r2SCAN+rVV10 with HSE06 band edges predicts that Fm-3m Pt(100) on P63mc GaN(10-10) (remark: this method failed a lab check: a barrier's change between two metals on one substrate) has an electron Schottky barrier of 1.82 eV and a hole Schottky barrier of 1.38 eV. As measured, Pt on GaN has a Schottky barrier for electrons of 1.1 eV (2e+17 carriers per cm³, n-type) and a Schottky barrier for holes of 1.4 eV (p-type, chemically cleaned, air-exposed, SXPS).
r²SCAN predicts that orthorhombic BiNbO4 (bismuth niobate) in #44 has a K_0 of 31 GPa.
r²SCAN predicts that monoclinic La6CN3F2 in #12 has a volume-normalized absorption cross section of a small nanosphere in water (400–700 nm) of 19 μm²/μm³ and a volume-normalized absorption cross section of a small nanosphere in water (700–1350 nm) of 22 μm²/μm³.
r²SCAN gives orthorhombic ZnRhSc3 in #63 a formation energy per atom of -0.55 eV per atom.
r²SCAN gives orthorhombic Mn3B4 in #71 an E_coh of 5.30 eV per atom.
r²SCAN gives Zr6PdSb2 in P-62m a mean ε2 over 800–2500 nm (interband only, no Drude term) of 34.
r²SCAN gives rhombohedral ZnPd2CoSc4 in #166 (remark: metallic, and in good metals electrons carry most of the heat) a bulk modulus divided by modulus of rigidity of 2.49, a longitudinal wave speed c_L of 5.13 km/s, a transverse speed of sound of 2.62 km/s, an average acoustic velocity of 2.94 km/s, a T_Debye of 336 K and a κ_ph,min of 0.85 W/mK.
PBEsol predicts that rhombohedral Al5NAs2Sb2 in #160 has a formation energy per atom of -0.16 eV per atom.
PBEsol gives trigonal GaLi2Ge in #164 a K_0 of 43 GPa.
r2SCAN+rVV10 and r2SCAN gives SrCl2·6H2O in P321 a main Raman peak position of 3577 cm^-1, a percentage of the total Raman spectral area in the strongest line of 37, a scattering efficiency of the strongest Raman-active phonon of 120 ×10⁻⁹ per cm per sr, a differential Raman cross section per unit volume summed over all lines of 320 ×10⁻⁹ per cm per sr and a mean ε_∞ of 2.37.
r2SCAN + SOC predicts that electrons in Sn2IF3 in Cmcm has an absolute Seebeck coefficient S(T = 900 K) at doping level N = 1e+18 cm⁻³ of -728 uV/K, an absolute Seebeck coefficient S(T = 900 K) at doping level N = 1e+19 cm⁻³ of -530 uV/K, an absolute Seebeck coefficient S(T = 900 K) at doping level N = 1e+20 cm⁻³ of -334 uV/K and an absolute Seebeck coefficient S(T = 900 K) at doping level N = 1e+21 cm⁻³ of -150 uV/K.
r²SCAN predicts that tetragonal ZnTiZr4 in #123 has a calculated energy band gap of 0.00 eV.
r2SCAN+rVV10 predicts that hexagonal CaAs in #189 has a formation energy relative to the convex hull of 0.0 meV/atom, a cohesive energy E_c of 3.93 eV per atom and a ρ_calc of 3.67 g/cm3.
r²SCAN gives orthorhombic Au2Sc in #74 a formation energy per atom of -0.67 eV per atom. In the lab, Au2Sc (I4/mmm) shows a formation enthalpy of -250.2 kJ/mol (high-temperature direct synthesis calorimetry).
HSE06 + SOC predicts that electrons in C in Fd-3m has a peak τ-scaled power factor σS²/τ at room temperature of 22 ×10¹⁰ W/(m K² s), a peak τ-scaled power factor σS²/τ at 600 K of 62 ×10¹⁰ W/(m K² s) and a peak τ-scaled power factor σS²/τ at 900 K of 110 ×10¹⁰ W/(m K² s).
r2SCAN + SOC predicts that holes in PtSO4 in P42/m has an absolute Seebeck coefficient S(T = 300 K) at doping level N = 1e+18 cm⁻³ of 716 uV/K, an absolute Seebeck coefficient S(T = 300 K) at doping level N = 1e+19 cm⁻³ of 518 uV/K, an absolute Seebeck coefficient S(T = 300 K) at doping level N = 1e+20 cm⁻³ of 325 uV/K and an absolute Seebeck coefficient S(T = 300 K) at doping level N = 1e+21 cm⁻³ of 155 uV/K.
HSE06 predicts that post-perovskite magnesium metagermanate ((100) biaxial strain, ε = +1%) has a calculated energy band gap of 4.57 eV. As measured, unstrained MgGeO3 (Pbca) has an optical gap of 5.68 eV (polycrystal, 295 K, diffuse reflectance).
a dielectric-dependent hybrid + SOC gives an Y0.5La0.5ScO3/Ag0.5K0.5TaO3 heterostructure grown on Ag0.5K0.5TaO3(001) (remark: this method failed a lab check: barrier for electrons) a CBO (Ag0.5K0.5TaO3 − Y0.5La0.5ScO3) of -2.452 eV.
r²SCAN predicts that pyrochlore dysprosium stannate(110) (top layer half a plane of O, then half a plane of DySn, half a plane of O and DySnO3) (remark: 4f levels left out) has an occupied surface-state energy relative to the VBM of 0.32 eV, an E_CBM − E_SS (lowest unoccupied surface state) of 0.66 eV and an isotropic surface stress f (tensile positive) of 2.0 N/m.
r²SCAN gives trigonal Be2YLiH8 in #164 a DOS effective mass m_d* of the conduction band of 1.6 m0, an electron effective density of states (Nc) at room temperature of 4.9e+19 cm⁻³, an energy distance from the lowest conduction band to the next of 0.00 eV, an effective mass of holes of 1.1 m0, a hole density-of-states effective mass of 4.3 m0 and a N_V (300 K) of 2.2e+20 cm⁻³.
HSE06 gives monoclinic Hf2B2O7 in #11 an ε_inf of 3.69, a frequency of the softest optical mode at the Brillouin-zone center of 88 cm^-1 and a maximum phonon frequency ω_max at Γ (with NAC) of 1258 cm^-1.
r²SCAN gives AlTa3C2 MAX phase (uniaxial ε_[0001] = +1.5%, ε_⊥ = 0) an average distance from each atom to its closest neighbor of 2.314 Å, a d_min(Ta–first shell) of 2.194 Å and a largest Ta–ligand distance in the first coordination shell of 2.218 Å.
r²SCAN predicts that monoclinic PaLaSr2O6 in #14 has a formation energy relative to the convex hull of 6 meV/atom, a cohesive energy E_c of 6.67 eV per atom, a ρ_calc of 6.42 g/cm3 and a spin-orbit-corrected formation energy per atom of -3.589 eV per atom.
HISS predicts that tetragonal MnCaBaO4 in #107 (keeping the BaSrMnO4 lattice) has a maximum site-projected spin moment of 2.776 μB.
r²SCAN predicts that monoclinic V2CoSe4(40-1) in #12 (top layer Co0.5Se0.5 (out of CoSe2), then half a plane of V, half a plane of Se, half a plane of Se, half a plane of V, Co0.5Se1.5 (out of CoSe2) and V) has a surface energy of 0.57 J/m^2.
r²SCAN predicts that HfTi5N6 in C2/m has an electric field gradient V_zz at Hf of -1.18 ×10²¹ V/m², an EFG asymmetry parameter η at the Hf site of 0.03, a magnitude of C_Q(Hf) of 96.2 MHz and a highest ν_NQR(Hf) of 20.6 MHz.
PBEsol+DMFT predicts that orthorhombic Pt3Mo in #47 has a largest long-lived d-shell local moment in the paramagnetic state of 0.172 μB, a maximum instantaneous local moment of a d shell of 1.784 μB and a QP mass enhancement of 1.073.
HSE06 + SOC predicts that tetragonal BiCa2Sr2SbO in #107 has an intrinsic a-axis thermopower at 600 K of -89 uV/K, an intrinsic a-axis thermopower at 900 K of -74 uV/K, an undoped thermopower at 600 K with ∇T along c of -375 uV/K and an undoped thermopower at 900 K with ∇T along c of -172 uV/K.
r²SCAN gives YGaSn in I41md a DOS(E_F) (with SOC) of 0.41 per eV per atom.
r²SCAN predicts that the (10-10) surface of AuAlS2 in P63/mmc (ending in AuS2 over 2 Al) has a surface energy of 0.41 J/m^2.
r²SCAN predicts that tetragonal TbOCl (terbium oxychloride) in #129 (absolute temperature 300 K) has a cubic anharmonic force as a percentage of the harmonic force at classical thermal displacements of 13, a percent 4-phonon contribution to τ⁻¹ of heat-carrying phonons of 10 and a wave-like tunneling share of κ_L in percent of 3.
r²SCAN predicts that NaInMoF6 in P312 (on the lattice of NaInTiF6) (remark: doubtful: the cell isn't fully relaxed) has a magnetic moment of 0.22 μB per atom.